Computed values

According to r²SCAN, amorphous Fe81B11Co8 (remark: a learned potential made the glass) has a vibrational entropy at 300 K of 3.22 k_B per atom and a zero-point energy of 43.6 meV atom⁻¹.

At the PBEsol+DMFT level, Hf₃VN (space group Pm3̄m) shows an electronic specific heat coefficient of 15.140 mJ/(mol K²).

At the PBEsol+DMFT level, CoAuCu (space group P3m1) shows an electronic specific heat coefficient of 91.92 mJ/(mol K²).

According to r²SCAN, Y2Cu2SnSi (space group P-6m2) has an energy above the hull (EAH) of 67 meV atom⁻¹, a cohesion energy of 4.63 eV atom⁻¹, a density of states at the Fermi energy of 0.34 per eV per atom, a band value of the electronic specific heat coefficient of 4.86 mJ/(mol K²), a density ρ of 6.15 g/cc and an E_form (SOC) of -0.643 eV atom⁻¹.

At the r²SCAN level, Gd3Sb5O12 (space group I-43m) shows a vibrational entropy S_vib at T = 50 K of 48 J/(mol K), a vibrational entropy S_vib at T = 100 K of 148 J/(mol K), a vibrational entropy S_vib at T = 200 K of 336 J/(mol K), a vibrational entropy S_vib at T = 298 K of 486 J/(mol K), a vibrational entropy S_vib at T = 600 K of 796 J/(mol K) and a vibrational entropy S_vib at T = 1000 K of 1042 J/(mol K).

At the r2SCAN+rVV10 level, Ti2Se3S (space group Pm) shows an energy above the hull (EAH) of 1 meV atom⁻¹, a cohesion energy of 4.86 eV atom⁻¹, a density of states at the Fermi energy of 0.13 per eV per atom, a band value of the electronic specific heat coefficient of 1.80 mJ/(mol K²) and a density ρ of 4.71 g/cc.

According to r²SCAN, SrCa₂Rh₃O₈ (space group R3m) has an energy above the hull (EAH) of 86 meV atom⁻¹, a cohesion energy of 5.09 eV atom⁻¹, a density of states at the Fermi energy of 0.08 per eV per atom, a band value of the electronic specific heat coefficient of 2.8 mJ/(mol K²) and a density ρ of 5.34 g/cc.

According to PET-OMat, harmonic, on a structure that the potential relaxed and DFT didn't, Zn₂CoF₆ (space group P4₂/mnm) has an upper edge divided by lower edge of the lowest-frequency gap in the phonon spectrum computed with a machine-learning force field (1 without a gap) of 1, a zero-point energy from a machine-learned potential of 45.5 meV atom⁻¹ and a vibrational entropy at 298 K by a learned potential of 230.4 J/(mol K).

At the r²SCAN level, alpha-Ba₂ZrF₈ shows a vibrational entropy S_vib at T = 50 K of 31 J/(mol K), a vibrational entropy S_vib at T = 100 K of 95 J/(mol K), a vibrational entropy S_vib at T = 200 K of 211 J/(mol K), a vibrational entropy S_vib at T = 298 K of 300 J/(mol K), a vibrational entropy S_vib at T = 600 K of 478 J/(mol K) and a vibrational entropy S_vib at T = 1000 K of 615 J/(mol K).

According to r²SCAN, CaSi₂B₂O₈ (space group P1̄) has a vibrational entropy S_vib at T = 50 K of 4 J/(mol K), a vibrational entropy S_vib at T = 100 K of 21 J/(mol K), a vibrational entropy S_vib at T = 200 K of 74 J/(mol K), a vibrational entropy S_vib at T = 298 K of 135 J/(mol K), a vibrational entropy S_vib at T = 600 K of 296 J/(mol K) and a vibrational entropy S_vib at T = 1000 K of 443 J/(mol K). When CaSi2B2O8 (Pnma) is measured, the standard entropy is 155.3 J/(mol K) (298.15 K, evaluated compilation).

At the r²SCAN level, full-Heusler Co₂HfSi shows an energy above the hull (EAH) of 70 meV atom⁻¹, a cohesion energy of 5.69 eV atom⁻¹, a density of states at the Fermi energy of 0.17 per eV per atom, a band value of the electronic specific heat coefficient of 1.64 mJ/(mol K²), a density ρ of 10.39 g/cc and an E_form (SOC) of -0.573 eV atom⁻¹.

According to r²SCAN, DyCr₄Al₈ (space group I4/mmm) has a vibrational entropy S_vib at T = 50 K of 14 J/(mol K), a vibrational entropy S_vib at T = 100 K of 75 J/(mol K), a vibrational entropy S_vib at T = 200 K of 216 J/(mol K), a vibrational entropy S_vib at T = 298 K of 325 J/(mol K), a vibrational entropy S_vib at T = 600 K of 538 J/(mol K) and a vibrational entropy S_vib at T = 1000 K of 701 J/(mol K).

At the r²SCAN level, Ba₂Au₅In₃ (space group Ibam) shows an energy above the hull (EAH) of 24 meV atom⁻¹, a cohesion energy of 3.47 eV atom⁻¹, a density of states at the Fermi energy of 0.41 per eV per atom, a band value of the electronic specific heat coefficient of 9.6 mJ/(mol K²), a density ρ of 10.31 g/cc and an E_form (SOC) of -0.629 eV atom⁻¹.

According to r²SCAN, lanthanum monogermanide (space group Cmcm) has a SC gap of 0.12 meV, a London length λL of 81 nm, a coherence length in the superconducting state of 470 nm, an electronic heat capacity coefficient renormalised by electron-phonon coupling of 4.3 mJ/(K² mol of formula units), a density of states at the Fermi level for both spins of 0.62 per eV per atom and a plasma energy ħω_p of 3.0 eV. In the lab, LaGe (Pnma) shows a Sommerfeld coefficient of 5 mJ/(mol K²) (from the heat capacity, on a single crystal).

According to r2SCAN+rVV10, harmonic, La₃AlO (space group Pm3̄m) has an ω_upper/ω_lower of the lowest phonon gap (r2SCAN, 1 if none) of 1.66, a r2SCAN ZPE of 30.1 meV atom⁻¹ and a vibrational contribution to the entropy at 298 K using the r²SCAN functional of 184.0 J/(mol K).

According to PBEsol+DMFT, SrRh₂As₂ (space group I4/mmm) has an electronic specific heat coefficient of 8.370 mJ/(mol K²).